| crystal | space group | system | theory | remark | result | experimental value |
|---|---|---|---|---|---|---|
| calcium platinum indium germanide (Ca₂Pt₂In₃Ge) | Cm, No. 8 | - | r²SCAN | - | theoretical energy gap 0.00 eV | - |
| silver gallium iodide (AgGaI₄) | I4̄, No. 82 | (112) slab | r²SCAN | - | surface energy σ 0.09 J m-2 | - |
| cesium potassium gallium chloride (CsKGa₂Cl₈) | R3̄, No. 148 | - | r2SCAN+rVV10 | - | theoretical energy gap 5.32 eV | - |
| BiO₉Sb₃ | P2₁/m, No. 11 | - | r2SCAN+rVV10 | - | bulk modulus B 146 GPa | - |
| lithium barium phosphide (LiBaP) | P6₃/mmc, No. 194 | - | r2SCAN+rVV10 | - | G 32 GPa; modulus of elasticity 77 GPa | - |
| FeGeO3 clinopyroxene | C2/c | - | r2SCAN+U | - | average volume per atom 11.5 Å^3/atom | volume = 11.36 Å³/atom (diffraction) |
| lanthanum bismuth oxide (La₅Bi₂O₁₂) | C2/m, No. 12 | (100) slab, terminated by 2 O over 2 O and 2 La and, on the other side, terminated by LaBi₂O₄ over 2 O | r²SCAN | - | average surface energy 0.90 J m-2; directionally averaged mean tensile surface stress f 1.3 N/m | - |
| nickel rhodium germanide (Ni₂RhGe) | Fmmm, No. 69 | - | r²SCAN | - | bare Drude plasma energy 2.66 eV; minimum unscreened ħω_p over polarizations 2.14 eV; energy of the lowest plasmon mode 18.15 eV; localised surface plasmon Q factor (−ε1/ε2) for 633 nm light 0.02; solar absorptance of an opaque sample 38 %; T_vis of a 10 nm film 15 % | - |
| CaSiP2 | C2/c | - | HSE06 | - | theoretical smallest direct gap 1.68 eV; theoretical band gap in the presence of spin-orbit coupling 1.64 eV | - |
| calcium bismuth selenide (CaBi₂Se₄) | R3̄m, No. 166 | - | r2SCAN+rVV10 | - | energy above hull (E_hull) 19 meV per atom; E_coh 3.55 eV per atom; theoretical density 6.49 g/cm3; formation energy per atom including spin-orbit coupling -0.885 eV per atom | - |
| YOF | - | Si migration by the vacancy mechanism, rhombohedral, on Y's site, paired with a vacancy of Y, charge -2 | r²SCAN | this method missed its lab check | migration barrier in the (0 0 1) plane 3.00 eV | - |
| Ta2TiWSi4 | Pmm2 | - | HSE06 | - | formation energy -0.28 eV per atom | - |
| silver palladium telluride (AgPd₂Te₆) | R3̄, No. 148 | - | r2SCAN+rVV10 | - | theoretical density 8.00 g/cm3; E_compound − E_competing phases 19 meV per atom; E_coh 3.24 eV per atom; DOS at EF 0.54 per eV per atom | - |
| PbGe2Te3 | P3m1 | temperature: 300 | Boltzmann equation in r2SCAN+rVV10 | - | average lattice thermal conductivity at 300 K from the Boltzmann transport equation with r2SCAN 1.08 W/m·K; r2SCAN BTE phonon thermal conductivity κph in the direction of poorest heat conduction at 300 K 0.74 W/m·K; ratio of largest to smallest principal lattice thermal conductivity at 300 K from the phonon Boltzmann equation at the r²SCAN level 1.69; average frequency-normalised phonon linewidth at 300 K (Boltzmann transport, r2SCAN) 3.80 %; r2SCAN BTE coherent share of κ_lat at 300 K 17.00 % | - |
| ZnHg2TeSe2 | Cmc21 | - | MACE-MPA-0 (machine-learned potential) | - | G_Hill 14.93 GPa; Young's modulus E in the Hill approximation 40.01 GPa; highest Γ-point phonon frequency of the simulation cell 184.3 cm⁻¹; isotropic Poisson ratio (VRH) 0.340; aggregate compressional wave velocity VP 2.989 km s⁻¹; shear sound speed (polycrystalline) 1.473 km s⁻¹ | - |
| yttrium manganese iron oxide (Y₄MnFe₃O₁₂) | P2₁/c, No. 14 | - | r²SCAN | - | maximal altermagnetic spin-splitting energy 0.47 eV; mean altermagnetic spin-splitting energy ⟨ΔE⟩ 0.183 eV; energy of the lowest non-altermagnetic order relative to the lowest altermagnetic order 12.4 meV per magnetic atom | - |